Li2Ni3O6 in P-1 was studied in r²SCAN+U, where its me* (DOS) equals 2.4 m_e, its conduction band effective density of states Nc at room temperature equals 9.1e+19 cm^-3, its energy separation to the next conduction band of the same spin equals 0.10 eV, its effective mass (holes) equals 2.4 m_e, its hole density-of-states effective mass equals 3.7 m_e and its effective density of states in the valence band at room temperature equals 1.8e+20 cm^-3.

LiZrRhPb in F-43m was studied in GGA-PBEsol, where its softest optical mode frequency at q = 0 (negative if unstable) equals 148.2 1/cm, its ⟨ε∞⟩ equals 19.57, its static refractive index n(0) averaged over directions equals 4.423 and its ne − no equals 0.000.

Within GGA-PBEsol, RaMgSbH in P3m1 is found to have a softest optical mode frequency at q = 0 (negative if unstable) of 80.84 1/cm, a ⟨ε∞⟩ of 9.221 and a static refractive index n(0) averaged over directions of 3.037.

Ba2SrIn2 in P4/mbm was studied in r²SCAN, where its net magnetic moment μ equals 0.04 μB/atom.

magnesium orthogermanate in I-42m was studied in MACE-MPA-0 (machine-learned potential), where its C44 equals 44.58 GPa, its polycrystalline Poisson's ratio ν (Hill average) equals 0.333, its aggregate compressional wave velocity VP equals 6.067 km s⁻¹, its aggregate shear-wave velocity VS equals 3.038 km s⁻¹ and its Debye temperature from elastic constants equals 422.3 K. Measurements on Mg2GeO4 (Pnma) find a transverse speed of sound of 4.22 km/s (polycrystal, 98.3% dense, 293 K, ultrasonic). Measurements on Mg2GeO4 (olivine structure, Pnma) find a longitudinal speed of sound of 7.4 km/s (polycrystal, bulk density 4.028 g/cm3).

Within r²SCAN, the YMgIn(20-21) surface in P-62m is found to have an E_surf of 1.14 J/m².

Within rev-vdW-DF2, PtS2O8 in C2/m is found to have a computed Eg^dir of 1.936 eV.

SiTeH2 in Cm was studied in optB88-vdW, where its softest optical mode frequency at q = 0 (negative if unstable) equals 47.30 1/cm.

An Al–N defect pair (Al_Si–N_O) in zircon-type hafnium silicate was studied in r²SCAN (remark: Al_Si–N_O(+6) has rearranged away from the named sites; Al_Si–N_O(+6) may not be converged), where its metastable (6+/5+) thermodynamic transition level above the valence band edge equals 0.29 eV.

K2Cu2PdCl6 in C2/m was studied in r²SCAN+rVV10, where its effective electron mass in the b direction equals 1.1 m_e and its electron effective mass along c equals 2.7 m_e.

Within r²SCAN, Ag2AuF in P4/mmm is found to have an imaginary part of the interband dielectric function at 3 eV of 6.1 and an imaginary part of the interband dielectric function at 5 eV of 4.4.

Y2Pt2In in P4/mbm was studied in r²SCAN, where its superconducting gap Δ equals 0.17 meV, its relative spread of the superconducting gap equals 58 %, its London penetration depth λL equals 56 nm, its ξ equals 400 nm, its electronic specific heat coefficient γ including electron-phonon enhancement equals 11 mJ/(K² mol of formula units) and its total DOS at the Fermi level (both spins) equals 0.59 per eV per atom.